DFT results

ordered Ge<sub>0.25</sub>Si<sub>0.75</sub> (space group P-4m2, no. 115) by GGA-PBEsol -> lowest zone-center optical phonon frequency (negative if imaginary) 113.6 cm-1, κ<sub>l</sub>,avg (300 K) 67.17 W/m·K, phonon thermal conductivity perpendicular to the c-axis at room temperature 71.94 W/m·K, c-axis lattice thermal conductivity at room temperature 57.62 W/m·K, directionally averaged lattice thermal conductivity at room temperature without isotope scattering 74.25 W/m·K [experiment: Ge0.25Si0.75 (alloy, amorphous): thermal conductivity = 0.76 W/(m K) (film, differential 3-omega), thermal conductivity = 0.76 W/(m K) (298 K, sputtered film, out-of-plane)]
VS<sub>2</sub> (space group P-3m1, no. 164), sheet, thickness 1 layer by PBE+D3(BJ) -> cleaving energy 0.6 J/m2
Ti<sub>2</sub>B<sub>2</sub>C (space group R-3m, no. 166) by r²SCAN -> ω<sub>p</sub>,min over all directions 3.72 eV, ω<sub>p</sub> (maximum over directions) 4.03 eV, rms Fermi velocity 7.10 10⁵ m/s, resistivity–MFP product 24.7 10⁻¹⁶ Ω m², ρλ along the best axis 23.0 10⁻¹⁶ Ω m², (ρλ)_max (worst axis) 25.7 10⁻¹⁶ Ω m²
Zr<sub>2</sub>CN (space group P4/mmm, no. 123) by PET-OMAD-S (machine-learned potential) -> v<sub>t</sub> (polycrystal) 4.643 km/s, θ<sub>D</sub> from elastic constants 664.5 K
3R-WS2 (space group R3m), sheet, 1 layer by MACE-MPA-0+D3(BJ) (machine-learned potential) -> cleaving energy 0.5 J/m2
HfZr<sub>2</sub>TaS<sub>8</sub>, point defect V<sub>Zr</sub>[0] (site 1 of 2) in a sheet, 24-atom host supercell by r²SCAN -> WF 6.8 eV
zincblende GaSb by GGA-PBEsol -> VRH shear modulus G 30.87 GPa, Young's modulus (Voigt–Reuss–Hill average) 77.26 GPa, elastic constant C<sub>11</sub> 81.02 GPa, elastic constant C<sub>12</sub> 37.22 GPa, elastic constant C<sub>44</sub> 38.84 GPa, Hill-averaged Poisson ratio 0.252 [experiment: shear modulus = 34 GPa (polycrystal, 298 K), Young's modulus = 85 GPa (polycrystal, 298 K), C11 = 88.34 GPa (cubic), C12 = 40.23 GPa (single crystal, 300 K), C44 = 43.3 GPa (zincblende, single crystal), Poisson's ratio = 0.248 (isotropic average of measured elastic constants)]
Cs2CuPdF6 (space group I4/mmm) by r²SCAN+rVV10 -> density 5.79 g/cm^3, atomization energy per atom 3.82 eV/atom
Ga2GeS5 (space group Imm2) by r²SCAN, for one domain at 0 K -> absolute c-axis piezoelectric strain coefficient d<sub>33</sub> 1.8 pC/N
CrFeAs (space group P4/nmm, no. 129) by MACE-MPA-0 (machine-learned potential) (remark: without LO-TO splitting) -> highest optical phonon frequency at Γ 234 cm-1 [experiment: CrFeAs (P-62m): highest zone-centre phonon = 318 cm⁻¹ (295 K, polarised infrared reflectance)]
Pb<sub>5</sub>O<sub>4</sub>S (space group P4/nmm, no. 129) by r²SCAN+rVV10 -> density 8.76 g/cm^3, ΔE vs. competing phases 25 meV per atom, atomization energy per atom 4.13 eV/atom
ZnOs<sub>2</sub>O<sub>6</sub> (space group P4<sub>2</sub>/mnm, no. 136) by r²SCAN -> theoretical direct band gap 0.35 eV
defect chalcopyrite CdIn<sub>2</sub>Te<sub>4</sub> by GGA-PBEsol -> elastic constant C<sub>44</sub> 20.27 GPa, Hill-averaged Poisson ratio 0.268, speed of sound (longitudinal, polycrystalline) 2.775 km/s, v<sub>t</sub> (polycrystal) 1.563 km/s, θ<sub>D</sub> from elastic constants 159.0 K
K<sub>2</sub>Pd<sub>6</sub>Sb(0 1 0) surface (space group C2/m, no. 12) by r²SCAN -> surface energy 0.7 J/m2
c-Na<sub>3</sub>PSe<sub>4</sub> by DD-r²SCANH with spin-orbit coupling -> theoretical band gap E<sub>g</sub> 2.7 eV
TiTaGeSi<sub>3</sub> (space group C2, no. 5) by RPBE -> theoretical band gap E<sub>g</sub> 0.0 eV
RbSmSe<sub>2</sub> (space group R-3m, no. 166) by AMSET in r²SCAN with spin-orbit coupling -> S (AMSET, p = 10¹⁹ cm⁻³, T = 300 K) 243 μV K⁻¹
LiMg<sub>2</sub>IO<sub>6</sub> (space group R3, no. 146) by GGA-PBE -> density 4.11 g/cm^3, atomization energy per atom 4.06 eV/atom
hcp Ru, pressure: 4.5 GPa by GFN1-xTB (tight binding) -> V/N 14 Å3/atom [experiment: Ru (P63/mmc) at ambient pressure: volume = 13.57 Å³/atom (diffraction)]
Hg<sub>3</sub>Ga<sub>2</sub>Te<sub>5</sub>Cl<sub>2</sub> (space group Amm2, no. 38) by vdW-DF-cx -> density 6.34 g/cm^3
Ti<sub>3</sub>GaB<sub>2</sub> (space group R3m, no. 160) by r²SCAN -> E<sub>form</sub> -0.7 eV/atom
BaTa<sub>2</sub>WSe<sub>6</sub> (space group P6<sub>3</sub>22, no. 182) by r²SCAN+rVV10 -> total magnetic moment per atom 0.0 Bohr magnetons per atom
FeCrO<sub>4</sub> (space group P2/c, no. 13) by r²SCAN+U -> maximum local magnetic moment 3.85 μB, μ_0M_s 0.00 T, energy change from FM to the most stable non-FM ordering -4 meV per magnetic atom
MoOs<sub>2</sub>Zn (space group Fm-3m, no. 225) by r²SCAN -> total magnetic moment per atom 0.0 Bohr magnetons per atom
NaFe<sub>2</sub>O<sub>4</sub> (space group P-1, no. 2) by r²SCAN -> density 4.00 g/cm^3, atomization energy per atom 4.72 eV/atom
TaTiMo<sub>2</sub> (space group Cmm2, no. 35) by GGA-PBEsol -> near-Fermi-level density of states (DOS, window half-width ≈ 0.2 eV) 1.091 states/eV per atom, average Fermi velocity 3.785 10⁵ m/s, VRH shear modulus G 73.02 GPa, Young's modulus (Voigt–Reuss–Hill average) 196.1 GPa, free-carrier plasma energy averaged over all directions 6.148 eV, direction-averaged ρλ 6.694 10⁻¹⁶ Ω m²
β-TaRu by r²SCAN -> density 14.86 g/cm^3, ΔE vs. competing phases 99 meV per atom, atomization energy per atom 7.42 eV/atom, density of states at the Fermi level 1.00 per eV per atom [experiment: TaRu (L1_0, P4/mmm): density = 14.83 g/cm³]
NaIrPbH<sub>6</sub> (space group P3m1, no. 156) by r²SCAN -> density 6.71 g/cm^3, ΔE vs. competing phases 48 meV per atom, atomization energy per atom 2.95 eV/atom
Ni<sub>5</sub>Al<sub>4</sub>Sn (space group P4/mmm, no. 123) by GGA-PBEsol -> density 6.93 g/cm^3, density of states at the Fermi level 0.41 per eV per atom
KCrO<sub>2</sub>(AsO<sub>4</sub>) (space group P-1, no. 2) by r²SCAN+rVV10 -> bulk modulus B 38 GPa
YNi<sub>2</sub>Ge<sub>2</sub> (space group I4/mmm, no. 139), point defect V<sub>Y</sub>[0], 25-atom host supercell by GGA-PBE -> average outward breathing displacement of the defect's nearest neighbours 0.004 Å, largest host-atom relaxation distance 0.067 Å
RbHSO4 (space group P1) by QSGW -> minimum vertical gap E<sub>g</sub>,dir in qsGW 10.93 eV